Computed values

With r²SCAN with HSE06 band edges, we obtain for a rubidium monovacancy (V_Rb) in RbLiMoO4 [Cc] (remark: further charges may be stable) a zero-phonon line (ZPL) for electron capture at q = 0 of 4.63 eV, a relaxation energy for electron capture in charge state 0 of 0.94 eV, a ⟨ħω⟩ (e⁻ capture, initial q = 0) of 77 meV, a classical barrier for nonradiative electron capture in the 0 charge state of 3.62 eV, a luminescence band maximum for radiative capture of an electron by the defect with charge 0 of 3.69 eV and a luminescence band width at 300 K for capture of an electron by the defect with charge 0 of 0.67 eV.
With r²SCAN, we obtain for SrZr3O4F6 [Fm-3m] (at 600 K) a frequency below which phonons contribute 50% of κ_L of 75 cm^-1 and a frequency below which phonons contribute 90% of κ_L of 272 cm^-1.
With r²SCAN, we obtain for Ca2Cu2Te3 [C2/m] a crystallographic density D_x of 5.08 g/cm3, a signed distance to the hull of all other phases (positive above) of 38 meV/atom and a cohesive energy E_c of 3.77 eV per atom.
Calculations on Ti2CrCo [Fm-3m] with r²SCAN yield a plasma frequency ω_p of 4.94 eV, a √⟨v_F²⟩ of 3.64 ×10⁵ m/s, a ρ_0λ product of 7.69 ×10⁻¹⁶ Ω m² and a current spin polarization of 5 %.
With r²SCAN, we obtain for La8PdAl2 [C2/m] an average Bader volume per La atom of 29.8 Å^3, an average Bader volume per Pd atom of 32.7 Å^3 and an average Bader volume per Al atom of 35.0 Å^3.
With r²SCAN, we obtain for hexagonal Laves phase MgCo2 a plasma frequency ω_p of 5.93 eV, a √⟨v_F²⟩ of 4.75 ×10⁵ m/s, a ρ_0λ product of 8.41 ×10⁻¹⁶ Ω m², an ω_p,min of 5.74 eV, a maximum plasma frequency of 6.02 eV and a resistivity–mean free path product along the best axis of 8.15 ×10⁻¹⁶ Ω m².
With HSE06 with spin–orbit coupling, we obtain for electrons in the conduction band of PtSnS [Pca21] a (PF/τ)_max (300 K, abs(S) ≥ 100 μV/K) of 9.6 ×10¹⁰ W/(m K² s).
Calculations on AlN [F-43m] with r²SCAN yield a volume per atom of 10.4 A^3/atom. When AlN (P63mc) is measured, the volume is 10.43 Å³/atom (diffraction).
With r²SCAN, we obtain for ZrIr2In7 [I4/mmm] an average Bader volume per Zr atom of 17.6 Å^3, an average Bader volume per Ir atom of 24.8 Å^3 and an average Bader volume per In atom of 21.4 Å^3.
With r²SCAN+rVV10, we obtain for amorphous 91.3SiO2-8.7B2O3 (mol%) (remark: a learned potential made the glass) a longitudinal wave velocity of 5.43 km/s and a shear-wave velocity V_S of 3.27 km/s.
With r²SCAN, we obtain for La and W on each other's sites in La2WO6 [Pmn21] (charge: 0) a formation energy of a close antisite pair of 2.96 eV.
Calculations on ThReI [R-3m] with HSE06 yield a calculated energy band gap of 0.00 eV.